Simulation summary

We ran r2SCAN+D3(BJ) on rhombohedral indium monoselenide (ε_biax = +2.4% in the (0001) plane) and found that its computed Eg is 0.36 eV. In experiments on unstrained InSe (layered bulk crystal, polytype not specified, R3m), the band gap is 1.35 eV (optical transmission).
We ran HSE on Rb3ThPu2S6 (C2/m) and found that its computed Eg is 0.35 eV.
We ran r2SCAN+U on the tungsten oxide W5O12 (P213) and found that its bulk modulus B is 58 GPa.
We ran r2SCAN+rVV10 on Rh(111) on V-ended SrVO3(001) (cubic perovskite structure) (remark: this method failed its lab check) and found that its work of separation is 1.93 J/m², its Wad (capped at 2γ_metal) is 1.93 J/m² and its Young–Dupré contact angle is 106 degrees.
When CaGe3Se4 (Pm) is calculated with r2SCAN+rVV10, the Vzz(Ca) is 1.27 ×10²¹ V/m², the EFG asymmetry (Ca) is 0.58, the Ca quadrupolar coupling constant CQ (absolute value) is 1.26 MHz and the highest nuclear quadrupole resonance frequency of calcium is 0.259 MHz.
When MnC4H4O4·4H2O (P-1) is calculated with r2SCAN+U+rVV10, the depth of the opposite-spin VBM below the overall VBM is 1.36 eV and the energy separation between the spin-up and spin-down conduction band minima is 0.08 eV.
We ran r²SCAN on Mg4Si3GeN8 (P1) (+2.4% uniaxial strain along [010], other dimensions held) and found that its lowest optical-branch frequency at the BZ center (negative for an imaginary mode) is 195.0 cm^-1, its ⟨ε∞⟩ is 4.243 and its long-wavelength refractive index n∞ averaged over polarisation directions is 2.060.
We ran HSE on HgPb4SSe4 (R3m) and found that its computed Eg is 1.17 eV.